## Ca5(PO4)3F (apatite, P63/m, Z = 2)
Measured results
unit-cell volume: 522.7 Å³

## Tl4S3 (P21/c, 28 atoms per cell, diffraction)
Measured results
unit-cell volume: 781.9 Å³

## CaGeO3 (Pnma, 20 atoms per cell, diffraction)
Measured results
unit-cell volume: 206.4 Å³

## In2Se3 (P61, Z = 6, diffraction)
Measured results
unit-cell volume: 846.7 Å³

## BiSeI (Pnma, Z = 4)
Measured results
unit-cell volume: 388.9 Å³

## Pu2Ni17 (Th2Ni17 type, P63/mmc, 38 atoms per cell)
Measured results
unit-cell volume: 476.7 Å³

## Gd(FeB)2 (I4/mmm, Z = 2)
Measured results
unit-cell volume: 120.4 Å³

## BaAgP3O9 (P212121, Z = 4, diffraction)
Measured results
unit-cell volume: 805.5 Å³

## (NH4)2PtCl6 (K2PtCl6 type (J1_1), Fm-3m, Z = 4)
Measured results
unit-cell volume: 958.6 Å³

## Rb2CoI4 (P21/m, Z = 2, diffraction)
Measured results
unit-cell volume: 609.2 Å³

## BiCuSeO (tetragonal ZrCuSiAs type, P4/nmm, Z = 2, ceramic, 300 K, powder XRD)
Measured results
unit-cell volume: 137.7 Å³

## NpCl3 (hexagonal, P63/m, 8 atoms per cell)
Measured results
unit-cell volume: 202.8 Å³

## Ho2Sn2O7 (cubic pyrochlore, Fd-3m, Z = 8, 290 K, powder neutron diffraction)
Measured results
unit-cell volume: 1119 Å³

## CaCl2 (Pnnm, Z = 2, diffraction)
Measured results
unit-cell volume: 168.5 Å³

## YCo3B2 (P6/mmm, 6 atoms per cell, diffraction)
Measured results
unit-cell volume: 67.06 Å³

## LaIr3B2 (CeCo3B2 type, P6/mmm, 6 atoms per cell)
Measured results
unit-cell volume: 82.91 Å³